Simulation summary

## Sr5GaSi2 (I4/mcm, tetragonal)
r2SCAN results
zz component of the Ga electric-field-gradient tensor in its principal axis system: -6.74 ×10²¹ V/m²
Ga-site field-gradient asymmetry parameter: 0.00
modulus of the gallium nuclear quadrupole coupling e²Qq/h: 27.9 MHz
highest NQR transition frequency for Ga: 13.9 MHz
zz component of the Si electric-field-gradient tensor in its principal axis system: 2.46 ×10²¹ V/m²
Si-site field-gradient asymmetry parameter: 0.62

## cubic antiperovskite Ca3GeO (Pm-3m)
HSE06 results
calculated minimum direct band gap: 0.484 eV
measured: Ca3GeO (Imma): band gap = 0.8 eV (powder, diffuse reflectance)

## TaMn2 (I4/mmm, tetragonal)
HSE06 results
remark: without LO-TO splitting
ω_max(Γ): 359 1/cm

## Hf2RhCu (P4/mmm, tetragonal)
r2SCAN results
zz component of the Cu electric-field-gradient tensor in its principal axis system: -2.36 ×10²¹ V/m²
Cu-site field-gradient asymmetry parameter: 0.00
modulus of the copper nuclear quadrupole coupling e²Qq/h: 12.6 MHz
highest NQR transition frequency for Cu: 6.29 MHz